{"formula": "CaCuHg2F8", "sg": "P-1", "xc": "r2SCAN+U", "energy above hull (E_hull) [meV per atom]": 38, "ρ [g/cm3]": 6.70, "formation enthalpy with spin-orbit coupling [eV/atom]": -2.309}
{"formula": "Sr3Ce(CO3)3(PO4)", "sg": "R3m", "experiment": "density 3.81 g/cm³ (daqingshanite-(Ce), trigonal, single crystal, directly measured, natural mineral)", "xc": "r2SCAN+U", "energy above hull (E_hull) [meV per atom]": 5, "ρ [g/cm3]": 4.15}
{"formula": "BaAlH4I", "sg": "C2/m", "xc": "DFT (r2SCAN)", "energy above hull (E_hull) [meV per atom]": 28, "cohesive energy Ec [eV/atom]": 2.98, "ρ [g/cm3]": 3.46, "formation enthalpy with spin-orbit coupling [eV/atom]": -0.656}
{"formula": "Rb2Cu2PuS4", "sg": "C2/m", "xc": "DFT (r2SCAN)", "energy above hull (E_hull) [meV per atom]": 0.0, "cohesive energy Ec [eV/atom]": 4.01, "ρ [g/cm3]": 5.25, "formation enthalpy with spin-orbit coupling [eV/atom]": -1.307}
{"formula": "AuScO2", "sg": "P6_3/mmc", "xc": "DFT (r2SCAN)", "energy above hull (E_hull) [meV per atom]": 17, "cohesive energy Ec [eV/atom]": 5.71, "ρ [g/cm3]": 8.24, "formation enthalpy with spin-orbit coupling [eV/atom]": -2.422}
{"formula": "Bi2WO6", "sg": "P42/mnm", "experiment": "Bi2WO6 (Pca21): density 9.5 g/cm³, formation enthalpy -1441 kJ/mol (oxide-melt solution calorimetry)", "xc": "DFT (r2SCAN)", "energy above hull (E_hull) [meV per atom]": 128, "cohesive energy Ec [eV/atom]": 5.00, "ρ [g/cm3]": 8.83, "formation enthalpy with spin-orbit coupling [eV/atom]": -1.595}
{"formula": "NaGaHfBr6", "sg": "P-31c", "xc": "r2SCAN+rVV10", "energy above hull (E_hull) [meV per atom]": 46, "cohesive energy Ec [eV/atom]": 3.57, "ρ [g/cm3]": 4.43, "formation enthalpy with spin-orbit coupling [eV/atom]": -1.376}
{"formula": "RbAgCaCl4", "sg": "P2_1/m", "xc": "r2SCAN+rVV10", "energy above hull (E_hull) [meV per atom]": 70, "cohesive energy Ec [eV/atom]": 3.65, "ρ [g/cm3]": 3.23}
{"formula": "fergusonite YbNbO4", "xc": "DFT (r2SCAN)", "energy above hull (E_hull) [meV per atom]": 0.0, "cohesive energy Ec [eV/atom]": 6.57, "ρ [g/cm3]": 7.67, "formation enthalpy with spin-orbit coupling [eV/atom]": -3.284}
{"formula": "Co4TeO8", "sg": "P-1", "xc": "r2SCAN+U", "energy above hull (E_hull) [meV per atom]": 136, "ρ [g/cm3]": 5.42, "formation enthalpy with spin-orbit coupling [eV/atom]": -1.144}
{"formula": "SrPu2Se4", "sg": "Cmcm", "xc": "r2SCAN+rVV10", "energy above hull (E_hull) [meV per atom]": 49, "cohesive energy Ec [eV/atom]": 4.90, "ρ [g/cm3]": 7.26, "formation enthalpy with spin-orbit coupling [eV/atom]": -1.993}
{"formula": "C10H14LiN5O3", "sg": "P-1", "xc": "r2SCAN+rVV10", "energy above hull (E_hull) [meV per atom]": 320, "cohesive energy Ec [eV/atom]": 4.55, "ρ [g/cm3]": 1.33}
{"formula": "Rb4PdO2", "sg": "R-3m", "xc": "r2SCAN+rVV10", "energy above hull (E_hull) [meV per atom]": 54, "cohesive energy Ec [eV/atom]": 2.83, "ρ [g/cm3]": 4.77}
{"formula": "NaLi2Cu2O4", "sg": "C2/m", "xc": "DFT (r2SCAN)", "energy above hull (E_hull) [meV per atom]": 0.0, "cohesive energy Ec [eV/atom]": 3.98, "ρ [g/cm3]": 4.02}
{"formula": "K2AgSbBr6", "sg": "P2_1/c", "xc": "r2SCAN+rVV10", "energy above hull (E_hull) [meV per atom]": 0.0, "cohesive energy Ec [eV/atom]": 2.84, "ρ [g/cm3]": 4.19, "formation enthalpy with spin-orbit coupling [eV/atom]": -1.163}
{"formula": "NaFe2(HPO4)(PO4)", "sg": "P-1", "xc": "r2SCAN+U", "energy above hull (E_hull) [meV per atom]": 22, "ρ [g/cm3]": 2.94}
{"formula": "Rb3BiNp2Se6", "sg": "C2/m", "xc": "r2SCAN+rVV10", "energy above hull (E_hull) [meV per atom]": 0.0, "cohesive energy Ec [eV/atom]": 4.09, "ρ [g/cm3]": 6.12, "formation enthalpy with spin-orbit coupling [eV/atom]": -1.441}
{"formula": "NaSrVO4", "sg": "P2_1/c", "xc": "DFT (r2SCAN)", "energy above hull (E_hull) [meV per atom]": 0.0, "cohesive energy Ec [eV/atom]": 5.54, "ρ [g/cm3]": 3.75}
{"formula": "AgSO4", "sg": "P-1", "xc": "DFT (r2SCAN)", "energy above hull (E_hull) [meV per atom]": 0.0, "cohesive energy Ec [eV/atom]": 3.87, "ρ [g/cm3]": 4.13}
{"formula": "Fr2MnH5", "sg": "I4mm", "xc": "DFT (r2SCAN)", "energy above hull (E_hull) [meV per atom]": 11, "ρ [g/cm3]": 4.36, "formation enthalpy with spin-orbit coupling [eV/atom]": -0.171}
{"formula": "GaAsS4", "sg": "P2_1/c", "xc": "r2SCAN+rVV10", "energy above hull (E_hull) [meV per atom]": 75, "cohesive energy Ec [eV/atom]": 3.40, "ρ [g/cm3]": 3.12}
{"formula": "Cu2HgSiSe4", "sg": "I-42m", "experiment": "Cu2HgSiSe4 (wurtz-stannite, Pmn21): density 6.248 g/cm³ (300 K, X-ray)", "xc": "DFT (r2SCAN)", "energy above hull (E_hull) [meV per atom]": 0.0, "cohesive energy Ec [eV/atom]": 3.23, "ρ [g/cm3]": 6.19, "formation enthalpy with spin-orbit coupling [eV/atom]": -0.356}
{"formula": "Rb3Na2Cl3F2", "sg": "I4/mmm", "xc": "r2SCAN+rVV10", "energy above hull (E_hull) [meV per atom]": 84, "cohesive energy Ec [eV/atom]": 3.52, "ρ [g/cm3]": 2.90}
{"formula": "tetragonal K2ReCl6", "sg": "P4/mnc", "experiment": "K2ReCl6 (Fm-3m): formation enthalpy -1333 kJ/mol; K2ReCl6 (J1_1 type, Fm-3m): density 3.32 g/cm³ (X-ray density)", "xc": "r2SCAN+rVV10", "energy above hull (E_hull) [meV per atom]": 0.0, "cohesive energy Ec [eV/atom]": 3.60, "ρ [g/cm3]": 3.44, "formation enthalpy with spin-orbit coupling [eV/atom]": -1.627}